According to B3LYP, scacchite (MnCl2) (R-3m) (remark: it relaxed far from the starting structure) has a volume of 36.2 Å³/atom.
As measured, unstrained TiC (Fm-3m) has a volume of 10.13 Å³/atom (diffraction). At the r2SCAN meta-GGA level, rock-salt TiC (Fm$\bar{3}$m) (-1% axial strain in the [111] direction) shows a volume of 10.1 Å³/atom.
In experiments on Lu2Si2O7 (C2/m), the volume is 12.51 Å³/atom (293 K, diffraction). At the HSE06 hybrid DFT level, Lu2Si2O7 (C2/m) shows a volume of 12.6 Å³/atom.
According to HSE06 hybrid DFT, MgTaPt2 (P4/mmm) has a volume of 15.8 Å³/atom.
According to HSE06 hybrid DFT, LaAgTe2 (P-421m) has a volume of 33.6 Å³/atom.
At the r2SCAN meta-GGA level, Ca$_3$Y$_3$Si$_4$ (calcium yttrium silicide) (Amm2) shows a volume of 24.6 Å³/atom.
According to r²SCAN+rVV10, PdPt3S8 (R-3m) has a volume of 19.8 Å³/atom.
According to AM05, type-II clathrate Na$_3$Si$_{17}$ has a volume of 19.8 Å³/atom.
According to MS-B86bl, Cs2InBiI6 (R-3) has a volume of 52.8 Å³/atom.
According to r²SCAN+rVV10, La$_3$ZnN (lanthanum zinc nitride) (Pm$\bar{3}$m) has a volume of 25.9 Å³/atom.
According to r2SCAN meta-GGA, intermetallic Zr$_2$AgAu$_2$ (P4/mbm) has a volume of 20.0 Å³/atom.
According to PET-OMat-S (machine-learned potential), Co$_2$HfSi$_2$ (cobalt hafnium silicide) (I4/mmm) (+2% axial strain in the [110] direction) has a volume of 13.5 Å³/atom.